Crystal & Space group & System & Method & Result & lab value \\
\hline
C54 RuAl2 & - & - & PET-OMAD-S (machine-learned potential) & lowest ω_opt(Γ) (< 0 if imaginary) 124.2 cm⁻¹; isotropically averaged linear thermal expansion coefficient (TEC) at 300 K 8.499 ppm/K; Grüneisen parameter at 300 K 1.607; constant-pressure heat capacity (Cp) at 300 K 65.49 J/(mol K); 298.15 K entropy 66.99 J/(mol K) & heat capacity = 62.01 J/(mol K) (orthorhombic TiSi2 type, ceramic, 300 K, laser flash) \\
Ba2CuAuO4 & P4/mmm & -1% biaxial strain in the (100) plane & PBEsol+DMFT & Sommerfeld coefficient 21.672 mJ/(mol K²) & - \\
Pt4Ni5 (100) surface & I4/mmm & 3.9 Å film & PBEsol+DMFT & Sommerfeld coefficient 135.36 mJ/(mol K²) & - \\
perovskite-type TmRh3B & - & - & DFT (r2SCAN) & energy above the convex hull 0.0 meV/atom; electronic density of states at the Fermi level N(EF) 0.62 per eV per atom; Sommerfeld constant without mass enhancement 7.30 mJ/(mol K²); calculated density 11.39 g/cm³; net magnetic moment excluding 4f moments 0.46 μB per formula unit & - \\
thiospinel Ni2CoS4 & - & - & DFT (r2SCAN) & vibrational contribution to the entropy at 50 K 7.7 J/(mol K); vibrational contribution to the entropy at 100 K 37.8 J/(mol K); vibrational contribution to the entropy at 200 K 110.6 J/(mol K); vibrational contribution to the entropy at 298 K 168.0 J/(mol K); vibrational contribution to the entropy at 600 K 282.1 J/(mol K); vibrational contribution to the entropy at 1000 K 369.6 J/(mol K) & - \\
Ba3Ga8 & Immm & - & DFT (r2SCAN) & energy above the convex hull 15 meV/atom; cohesion energy 3.15 eV/atom; electronic density of states at the Fermi level N(EF) 0.37 per eV per atom; Sommerfeld constant without mass enhancement 9.6 mJ/(mol K²); calculated density 5.67 g/cm³ & - \\
TiNi15Sb4 & P4/mmm & - & DFT (r2SCAN) & energy above the convex hull 35 meV/atom; cohesion energy 4.39 eV/atom; electronic density of states at the Fermi level N(EF) 0.79 per eV per atom; Sommerfeld constant without mass enhancement 37.2 mJ/(mol K²); calculated density 9.52 g/cm³; heat of formation with spin-orbit effects included -0.158 eV/atom & - \\
MgTaRu2 & Fm-3m & - & DFT (PBEsol) & lowest ω_opt(Γ) (< 0 if imaginary) 151.7 cm⁻¹; isotropically averaged linear thermal expansion coefficient (TEC) at 300 K 7.064 ppm/K; Grüneisen parameter at 300 K 1.763; constant-pressure heat capacity (Cp) at 300 K 94.52 J/(mol K); 298.15 K entropy 119.28 J/(mol K) & - \\